First-principles data

SOF2 [Pmn21]; HSE06; calculated bandgap 6.71 eV
SnC2O4 [C2/c], under biaxial strain of -1% in the (001) plane; HSE06; calculated bandgap 3.72 eV
MoRh6Pt [P4/mmm]; HSE06; calculated bandgap 0.00 eV
SrLa2SnO6 [R-3], under uniaxial strain of -4.5% in the [11-20] direction, other dimensions fixed; HSE06; calculated bandgap 5.61 eV
TlY(AsO4)2 [I-4m2]; HSE06; calculated bandgap 3.31 eV
ordered Ga0.25Al0.75N [P-43m], +1.5% biaxial (111) strain at constant perpendicular cell length; HSE06; calculated bandgap 4.51 eV; vs expt.: Ga0.25Al0.75N (alloy, wurtzite, P63mc): band gap 5.25 eV (film, 300 K, deep-UV photoluminescence)
Zr2Ir3CuSi4 [P-4m2]; HSE06; calculated bandgap 0.00 eV
Sr4CdInSi2 [Pmm2], (1+1) SL; LDA; calculated bandgap 0.00 eV
layered perovskite Rb2NiF4, parallel spin configuration; HSE06; calculated bandgap 5.41 eV
CaSn2Te3 [Immm]; GLLB-SC; calculated bandgap 1.09 eV
ordered Mg0.5Cd0.5Te0.5Se0.4375S0.0625 [P1]; HSEsol; calculated bandgap 1.76 eV
Li2CaGeBr6 [C2/c]; HSE06; calculated bandgap 4.44 eV